{"compound": "WAlSe4", "space_group": "C2/m", "method": "DFT-HSE06", "calculated bandgap energy [eV]": 0.00}
{"compound": "TlLi2I3", "space_group": "P-4m2", "system": "pressure: 3 GPa", "method": "DFT-HSE06", "calculated bandgap energy [eV]": 3.33}
{"compound": "CrHgCl3", "space_group": "R-3", "method": "DFT-HSE06", "calculated bandgap energy [eV]": 0.17}
{"compound": "Ti2Mn2KO7", "space_group": "Imm2", "method": "DFT-HSE06", "calculated bandgap energy [eV]": 0.00}
{"compound": "AlBAsSb", "space_group": "R3m", "system": "pressure: 8 GPa", "method": "HSEsol", "calculated bandgap energy [eV]": 0.00}
{"compound": "CdZn4SeTe4", "space_group": "R3m", "method": "BLYP", "calculated bandgap energy [eV]": 0.30}
{"compound": "SrCs2Br3Cl", "space_group": "Immm", "method": "DFT-HSE06", "calculated bandgap energy [eV]": 5.58}
{"compound": "BeCaPF", "space_group": "R-3m", "method": "DFT-r2SCAN", "calculated bandgap energy [eV]": 1.77}
{"compound": "CSe2", "space_group": "Cmce", "system": "pressure: 0.5 GPa", "method": "SCAN+rVV10", "calculated bandgap energy [eV]": 1.83}
{"compound": "SmOF", "space_group": "R-3m", "method": "DFT-HSE06", "remark": "4f levels left out", "calculated bandgap energy [eV]": 6.24}
{"compound": "CoPtAl5", "space_group": "Cm", "system": "on the lattice of CoNiAl5", "method": "DFT-HSE06", "calculated bandgap energy [eV]": 0.00}
{"compound": "PdNi3La2Ge4", "space_group": "P-4m2", "method": "DFT-r2SCAN", "calculated bandgap energy [eV]": 0.00}
{"compound": "ThSrF6", "space_group": "Fm-3m", "method": "DFT-HSE06", "calculated bandgap energy [eV]": 8.71}
{"compound": "Cs2S2", "space_group": "P4_12_12", "method": "DFT-HSE06", "calculated bandgap energy [eV]": 3.16}
{"compound": "WRb2CsCl8", "space_group": "P-1", "method": "r2SCAN+U+rVV10", "calculated bandgap energy [eV]": 1.01}
{"compound": "InCu2Ca", "space_group": "P4/mmm", "method": "DFT-HSE06", "calculated bandgap energy [eV]": 0.00}
{"compound": "SnTiScN", "space_group": "P-3m1", "method": "DFT-r2SCAN", "calculated bandgap energy [eV]": 0.00}
{"compound": "ZnIr2Sc3", "space_group": "P4/mmm", "system": "(101)-oriented surface, d_slab = 9.1 Å", "method": "DFT (LDA)", "calculated bandgap energy [eV]": 0.00}
{"compound": "AlGaO3", "space_group": "R3c", "method": "DFT-HSE06", "calculated bandgap energy [eV]": 5.88, "experimental value": "AlGaO3 (alloy, R-3c): band gap = 6.45 eV (film, XPS energy-loss onset)"}
{"compound": "α-PbO2", "system": "[100] axis strained by +1%, remaining dimensions unchanged", "method": "DFT-r2SCAN", "calculated bandgap energy [eV]": 0.00, "experimental value": "unstrained PbO2 (β, P42/mnm): optical gap = 1.7 eV"}
{"compound": "AgAu5Sb", "space_group": "P4/mmm", "system": "(100) plane strained biaxially by -4.5%", "method": "DFT-r2SCAN", "calculated bandgap energy [eV]": 0.00}
{"compound": "LuRb2Si4O10F", "space_group": "P2_1/m", "method": "DFT-HSE06", "calculated bandgap energy [eV]": 6.70}
{"compound": "monoclinic TiBa2O4", "method": "DFT-HSE06", "calculated bandgap energy [eV]": 5.74}
{"compound": "Ba2Pd3In6", "space_group": "P-62m", "method": "DFT-r2SCAN", "calculated bandgap energy [eV]": 0.00}